Values from experiment

compound & method & conventional cell volume \\
\hline
Tl4CdI6 (P4/mnc, 22 atoms per cell, diffraction) & experiment & 816.7 Å³, or 37.12 Å³ per atom \\
BiOI (E0_1 type, P4/nmm, 6 atoms per cell) & experiment & 148 Å³, or 24.67 Å³ per atom \\
GdRh3B (cubic perovskite, Pm-3m, Z = 1, 13 K, powder XRD) & experiment & 72.29 Å³, or 14.46 Å³ per atom \\
Nb3Se4 (P63/m, Z = 2, diffraction) & experiment & 300.7 Å³, or 21.48 Å³ per atom \\
C4H5N (P21/c, 40 atoms per cell, 295 K, diffraction) & experiment & 373.9 Å³, or 9.35 Å³ per atom \\
AgGaSe2 (chalcopyrite, I-42d, Z = 4, 751 K, X-ray powder diffraction) & experiment & 394.2 Å³, or 24.64 Å³ per atom \\
Cu3BPd3 (Fd-3m, 112 atoms per cell, 293 K, diffraction) & experiment & 1381 Å³, or 12.33 Å³ per atom \\
LuNi2Sn (Fm-3m, 16 atoms per cell, diffraction) & experiment & 255.4 Å³, or 15.97 Å³ per atom \\
IrMnSb (C1_b half-Heusler, F-43m, 12 atoms per cell, 298 K) & experiment & 234.2 Å³, or 19.52 Å³ per atom \\
PH11C6N2O4 (Pnma, Z = 4, 296 K, diffraction) & experiment & 916 Å³, or 9.54 Å³ per atom \\
La3Co4Sn13 (Pm-3n, Z = 2, diffraction) & experiment & 896.7 Å³, or 22.42 Å³ per atom \\
KMo3O9 (C2/m, Z = 4, diffraction) & experiment & 706.6 Å³, or 13.59 Å³ per atom \\
Cs2Mn3Te4 (Ibam, Z = 4, 108 K, diffraction) & experiment & 1266 Å³, or 35.18 Å³ per atom \\
La2SO2 (P-3m1, Z = 1, diffraction) & experiment & 98.52 Å³, or 19.70 Å³ per atom \\
Ga2PdBr8 (C2/m, Z = 2, diffraction) & experiment & 736 Å³, or 33.46 Å³ per atom \\
ThSi2 (Si2Th type, tetragonal, I41/amd, 12 atoms per cell) & experiment & 246.5 Å³, or 20.54 Å³ per atom \\
Ba6Cu11F34 (P-1, Z = 1, diffraction) & experiment & 698.1 Å³, or 13.69 Å³ per atom \\
YC2 (tetragonal, CaC2 type, I4/mmm, Z = 2) & experiment & 82.64 Å³, or 13.77 Å³ per atom \\
LiCoPO4 (olivine, Pnma, Z = 4, powder XRD) & experiment & 283.4 Å³, or 10.12 Å³ per atom \\
HoMn2 (C15, Fd-3m, Z = 8, X-ray diffraction) & experiment & 429.2 Å³, or 17.88 Å³ per atom \\
Li2GaRh (F-43m, 16 atoms per cell) & experiment & 219.5 Å³, or 13.72 Å³ per atom \\
In2Si2O7 (Fd-3m, 88 atoms per cell, powder, X-ray diffraction) & experiment & 834 Å³, or 9.48 Å³ per atom \\
Cu3N (D0_9, Pm-3m, Z = 1) & experiment & 55.52 Å³, or 13.88 Å³ per atom \\
HfC (NaCl type, Fm-3m, 8 atoms per cell, 753 K) & experiment & 99.38 Å³, or 12.42 Å³ per atom \\
Li2O (Fm-3m, Z = 4, diffraction) & experiment & 98.55 Å³, or 8.21 Å³ per atom \\
CaTl (CsCl type, Pm-3m, Z = 1) & experiment & 57.29 Å³, or 28.64 Å³ per atom \\
SrSi2Au2 (I4/mmm, 10 atoms per cell, diffraction) & experiment & 193.6 Å³, or 19.36 Å³ per atom \\
ZnGeN2 (ordered orthorhombic, wurtzite-derived, Pna21, 16 atoms per cell, powder X-ray diffraction) & experiment & 182.9 Å³, or 11.43 Å³ per atom \\
Tl2NaMoF6 (Fm-3m, 40 atoms per cell, powder, X-ray diffraction) & experiment & 645 Å³, or 16.12 Å³ per atom \\
MnH8C3N2O6 (Pna21, 80 atoms per cell, 110 K, diffraction) & experiment & 816.6 Å³, or 10.21 Å³ per atom \\
Hg2I2 (moschelite, I4/mmm, 8 atoms per cell) & experiment & 280.8 Å³, or 35.10 Å³ per atom \\
KMo3P2O14 (P21/m, Z = 2, diffraction) & experiment & 541.6 Å³, or 13.54 Å³ per atom \\